Simulation summary

Within HSE06+D3, Na2Sn2S3 (C2/m) is found to have a mean atomic volume of 24.3 A^3/atom.
BPO4 (C2221) was studied in PBE, where its density equals 2.71 g/cc, its E_hull (compound itself excluded from the hull) equals 19 meV per atom and its atomization energy per atom equals 5.97 eV per atom. As measured, BPO4 (high-cristobalite type, I-4) has a density of 2.802 g/cm³ (X-ray density).
PbBiO2I (I4mm) was studied in r²SCAN+rVV10, where its bulk modulus equals 52 GPa. Experiment gives PbBiO2I (tetragonal Sillen X, I4/mmm) a bulk modulus of 43 GPa (powder, 300 K, high-pressure synchrotron XRD).
L10 TiAl (at 8 GPa) was studied in PBEsol, where its electron-phonon resistivity at 300 K equals 17.4 uOhm cm. Experimentally, TiAl (phase not stated) at ambient pressure has a resistivity of 48.5 μΩ cm (fused sample).
white tin (Sn) (+4.5% biaxial strain in the (001) plane) was studied in PBEsol, where its density of states N(E) averaged over approximately EF ± 0.2 eV equals 0.520 states/eV per atom, its Fermi-surface average of vF equals 12.52 10⁵ m/s, its orientationally averaged unscreened plasma frequency equals 9.202 eV, its in-plane Drude plasma frequency equals 9.499 eV, its c-axis Drude plasma frequency equals 8.579 eV and its mean ρ0 × λ over crystal directions equals 7.927 10⁻¹⁶ Ω m².
NiZn3 (Fm-3m) was studied in r²SCAN, where its density equals 8.41 g/cc, its atomization energy per atom equals 2.40 eV per atom and its total DOS at the Fermi energy equals 0.31 per eV per atom.
The (100) surface of Sn2SeTe (C2/m) (7.1 Å film) was studied in HSE06 (remark: doubtful: the step to a band edge, which was taken from another method's bands, may not hold here), where its theoretical Eg equals 0.00 eV.
La5Fe2B6 (R-3m) was studied in r²SCAN, where its mean atomic volume equals 17.4 A^3/atom.
Within r²SCAN, Na2LiNb3O9 (P3c1) is found to have a mean atomic volume of 11.6 A^3/atom.
Ba2ZnSi2O7 (C2/c) was studied in r²SCAN+rVV10, where its density equals 4.79 g/cc, its E_hull (compound itself excluded from the hull) equals -25 meV per atom and its atomization energy per atom equals 6.02 eV per atom. In experiments on Ba2ZnSi2O7 (C2/c), the density is 4.75 g/cm³ (Eu-doped).
BaSr2Al2HfO8 (P-3) was studied in HSE06, where its magnetic moment per atom equals 0.00 μB per atom.
SrMn2N2 (P-3m1) was studied in r²SCAN, where its mean atomic volume equals 13.8 A^3/atom.
Within r²SCAN, BiIBr3 (F222) is found to have a density of 4.23 g/cc, an E_hull (compound itself excluded from the hull) of 45 meV per atom and an atomization energy per atom of 2.13 eV per atom.
MgZnSe2 (Cm) was studied in PBE, where its hole effective mass (harmonic mean over directions) equals 0.380 mₑ and its alloy formation enthalpy from the P63mc parent compounds ZnSe and MgSe equals 13.35 meV per atom.
Within r²SCAN+rVV10, Zn5TeSe4 (R3m) is found to have an E_form of -0.75 eV per atom.
Within a Pourbaix diagram (r²SCAN+U, with tabulated energies of ions and oxides), Sr2CoO4 (Ama2) (pH: 7) is found to have an aqueous decomposition free energy ΔG_pbx at 1.23 V and pH 7 of 0.54 eV per atom, a proportion of atoms other than O and H forming aqueous or gaseous species at 1.23 V and pH 7 of 67 % and a PBR based on oxygen-containing solid products (pH 7, 1.23 V) of 0.3.
Within HSE06, antifluorite Li2S (Fm-3m) is found to have a theoretical direct gap Eg,dir of 5.422 eV.
AgAlS2 (P3m1) was studied in r²SCAN, where its r2SCAN high-frequency relative permittivity equals 6.81.
Within r²SCAN+D4, Hg2UO4 (P2/m) is found to have a smallest separation ΔE_min to the next band for near-edge hole states of 0.38 eV, a smallest principal effective mass of holes of 1.17 mₑ, a largest principal effective mass of holes of 11.02 mₑ and a VB1–VB2 splitting at the VBM of 0.88 eV.
Hg2(OH)Cl (P21/m) was studied in r²SCAN+D4, where its magnetic moment per atom equals 0.00 μB per atom.
Within HSE06, M-type LuTaO4 is found to have a theoretical minimum direct energy gap of 5.84 eV.
Within PBEsol+DMFT at 600 K, CrF2 (P21/c) (double counting: following, kelvin: 600) is found to have a relative DMFT spectral weight of the magnetic ions at the poorer gap edge (taken as 0 for no gap or a gap set by a wide band) of 91 %.
Within r²SCAN, La2MnCrO6 (C2/m) (remark: or more) is found to have a heaviest principal electron mass of 50 mₑ.
Within r²SCAN, LiLu2Al (P4/mmm) is found to have a density of 7.10 g/cc, an atomization energy per atom of 3.62 eV per atom and a total DOS at the Fermi energy of 0.531 per eV per atom.
Within r²SCAN+rVV10, K4CuO2Br2 (Ibam) is found to have a largest atomic magnetic moment of 0.59 μ_B, a spontaneous magnetization of 0.00 T and an energy by which FM order is favored over the best competing order of -8 meV per magnetic atom.
Within GW (G₀W₀@PBE), zinc-blende CdS (F-43m) is found to have a theoretical Eg of 1.93 eV. As measured, it has a band gap of 2.5 eV (cubic, 298 K).
Within PBE, Ti6CoIr (Pm-3) is found to have a density of 7.28 g/cc, an E_hull (compound itself excluded from the hull) of 45 meV per atom, an atomization energy per atom of 5.86 eV per atom and a total DOS at the Fermi energy of 1.56 per eV per atom.
ZrCoP (F-43m) was studied in PBEsol, where its bulk modulus equals 184 GPa.
Ba3SrNb2O9 (P63/m) was studied in r²SCAN+rVV10, where its mean atomic volume equals 16.3 A^3/atom. Measurements on it find a volume of 16.36 Å³/atom (diffraction).
Within r²SCAN, fluorite-type LaH2 (Fm-3m) (-0.5% biaxial strain in the (001) plane) is found to have an electron-phonon resistivity at 300 K of 21.3 uOhm cm. When unstrained LaH2 (Fm-3m) is measured, the resistivity is 30 μΩ cm (295 K).
SrBi2O6 (P-31m) was studied in PBE, where its E_form equals -1.36 eV per atom.
ThTeO4(100) (P21/c) was studied in r²SCAN+rVV10, where its surface ionization energy (IE) calculated with a semilocal XC functional equals 5.82 eV and its surface electron affinity (semilocal DFT) equals 1.85 eV.